Simulation summary

At the r²SCAN+rVV10 level, CsLiHf2S5 in Cm shows a density of 4.40 g/cm³, an energy above competing phases of 16 meV/atom and a cohesive energy of 5.22 eV/atom.
At the SevenNet-0 (machine-learned potential) level, BaSi2 (barium silicide) in P6/mmm, #191 (at 2 GPa) shows a lowest optical phonon at the zone centre (negative if imaginary) of -44.82 cm⁻¹.
At the r²SCAN+U level, Cs2TlFeF6 in Fm-3m, #225 shows a density of 5.41 g/cm³ and an energy above competing phases of -15 meV/atom.
At the r²SCAN+D3(BJ) level, In2AlPAs2 in I-4m2, #119 shows a hole mass (harmonic mean over directions) of 0.175 m_e.
According to GGA-PBE, WMoGe2Si2 in P4/mmm has a formation energy of -0.21 eV per atom.
At the HSE level, KAg2VO4 in I-42m, #121 shows a calculated band gap of 2.58 eV.
According to r²SCAN, Zr3Ni3Zn3H2 in P-62m, #189 has a shear modulus of 56 GPa and a Young's modulus of 150 GPa.
At the GGA-PBEsol level, Y2Pd2Pb in P4/mbm shows a magnetic moment of 0.00 μB per atom.
At the GGA-PBEsol level, Cu2AgIn in P4/mmm, #123 shows a volume of 15.0 Å³ per atom.
Experimentally, YIn3 (Pm-3m) at ambient pressure has a volume of 24.33 Å³/atom (diffraction). At the PET-OMAD-S (machine-learned potential) level, AuCu3-type YIn3 (at 4 GPa) shows a volume of 22.4 Å³ per atom.
At the GGA-PBEsol level, AlBP2 in P3m1, #156 (-1% biaxial strain in the (11-20) plane) shows a lattice constant a of 3.464 Å, a lattice constant c of 5.929 Å, a density of 2.668 g/cm³, a mean distance to the nearest neighbour of 2.065 Å, a shortest distance from P to its first shell of neighbours of 1.965 Å and a longest distance from P to its first shell of neighbours of 2.349 Å.
At the r²SCAN level, LiPN2 in I-42d, #122 (+2% uniaxial strain along [100], other dimensions held) shows a calculated band gap of 4.39 eV.
At the r²SCAN level, CuZnAl in P-3m1, #164 shows a width of the hyperbolic range of photon energy of 0.00 eV, a chroma C* of 0.00, a lightness L* of 92, a redness a* of 0.00, a yellowness b* of 0.00 and a least plasma energy over polarisations of 6.83 eV.
According to r²SCAN, elpasolite Cs2KAlF6 in Fm-3m, #225 (remark: without LO-TO splitting) has a highest zone-center phonon of 553 cm⁻¹.
At the r²SCAN with spin-orbit coupling level, PbMgZn2Te4 in R3m, #160 shows a share of the conduction edge's spins on one axis in r2SCAN of 50 %, a spin splitting at the conduction edge in r2SCAN of 36 meV, a share of the valence edge's spins on one axis in r2SCAN of 50 %, a spin splitting at the valence edge in r2SCAN of 159 meV and a linear coefficient of the conduction edge's spin splitting in r2SCAN of 0.84 eV Å.
At the r²SCAN level, TaVC2 in P-6m2, #187 (on the lattice of TaNbC2) shows a density of states within about 0.2 eV of the Fermi level of 0.351 states/eV per atom, a mean Fermi velocity of 3.692 10⁵ m/s, a spin polarisation near the Fermi level of 4.73 % and a largest spin moment on one atom of 0.952 μB.